Calculated properties

When a fluorine dopant on a sulfur site in tetragonal Sr3Te2S in I4/mmm, No. 139 (in the growth regime where the defect forms most readily) is calculated with r²SCAN+rVV10 with HSE06 band edges (remark: further charges may be stable), the defect formation energy at the valence band maximum (q = +1) is -1.43 eV and the defect formation energy at the valence band maximum (q = 0) is 0.78 eV. We ran r²SCAN on rhombohedral Ba3Sc4O9 in R-3, No. 148 (300 K) and found that its κL ∥ a (within one 100 nm grain) is 2.4 W/m·K, its lattice thermal conductivity along the b axis within a single 100 nm grain is 2.4 W/m·K and its phonon thermal conductivity in the c direction inside one 100 nm grain is 2.1 W/m·K. When orthorhombic Sc3NbN4 in Cmmm, No. 65 is calculated with SevenNet-0 (machine-learned potential), the G_Hill is 100.1 GPa, the Young's modulus (Voigt–Reuss–Hill average) is 265.2 GPa, the VRH Poisson's ratio is 0.325, the speed of sound (longitudinal, polycrystalline) is 8.556 km s⁻¹, the transverse wave speed cT in a polycrystalline solid is 4.355 km s⁻¹ and the θD from elastic constants is 650.1 K. We ran r²SCAN on Sc2CrMoN5 in C2/m and found that its highest magnetic moment on any atom is 2.30 μB, its magnetization is 0.00 T, its absolute value of the spin polarization at EF is 0.00 % and its lowest energy among non-FM spin configurations, referenced to FM is -107 meV per magnetic atom. We ran r²SCAN with HSE06 band edges on a lithium-site vacancy in monoclinic Li6Ho(BO3)3 in P21/c, No. 14 (reduced coordinates (0.43, 0.0, 0.32), position 4e) (remark: further charges may be stable; 4f levels left out) and found that its (0/-) CTL above the VBM is 1.61 eV and its (0/-) CTL below the CBM is 4.97 eV. When tetragonal NiTiTeO6 in P42nm, No. 102 is calculated with r²SCAN, the bulk elastic modulus is 199 GPa. When trigonal VSnS3Se in P3m1, No. 156 is calculated with rVV10 (remark: without LO-TO splitting), the top zone-centre optical mode is 350 cm⁻¹. Experimentally, unstrained KSbS2 (C2/c) has a thermal conductivity of 1.58 W/(m K) (300 K). When monoclinic KSbS2 in C2/c, No. 15 (+0.75% axial strain in the [010] direction) is calculated with GGA-PBEsol, the min. optical phonon freq. at Γ (imag. as negative) is 53.58 cm⁻¹, the direction-averaged lattice contribution to the thermal conductivity at 300 K is 1.285 W/m·K and the average κL at 300 K (isotopically pure) is 1.288 W/m·K. When Rb2AuBi in Cmcm is calculated with r²SCAN, the G_Hill is 5.78 GPa, the Young's modulus (Voigt–Reuss–Hill average) is 15.32 GPa, the VRH Poisson's ratio is 0.326, the speed of sound (longitudinal, polycrystalline) is 1.927 km s⁻¹ and the transverse wave speed cT in a polycrystalline solid is 0.979 km s⁻¹. We ran HSE12 on Nb4AlC3 MAX phase and found that its DOS near EF (about ±0.4 eV) is 0.226 states/eV per atom. When Pd8Pt2Ge in C2/m is calculated with r²SCAN, the Bader partial charge averaged over Pd sites is -0.02 e, the Bader partial charge averaged over Pt sites is -0.19 e and the Bader partial charge averaged over Ge sites is 0.53 e. We ran r²SCAN on tetragonal InRuNi2C in P4/mmm, No. 123 and found that its bulk elastic modulus is 222 GPa. We ran HSEsol on tetragonal MgHg15Be16Te32 in I-4, No. 82 and found that its formation energy from the elements is -0.39 eV atom⁻¹. We ran r²SCAN on hexagonal TiV2B6 in P6/mmm, No. 191 and found that its ⟨V_Bader⟩(Ti) is 7.9 Å3, its ⟨V_Bader⟩(V) is 8.2 Å3 and its ⟨V_Bader⟩(B) is 7.9 Å3. When the (1 1 0) surface plane of clinopyroxene CaMgGe2O6 (O-terminated, with Ca beneath, from the bulk band edges) is calculated with r²SCAN, the surface electron affinity is 3.08 eV. We ran r²SCAN on M-type gadolinium tantalate (600 K) and found that its lattice thermal conductivity κL in the a direction is 3.3 W/m·K, its b-axis lattice thermal conductivity is 2.4 W/m·K and its κL,c is 3.4 W/m·K.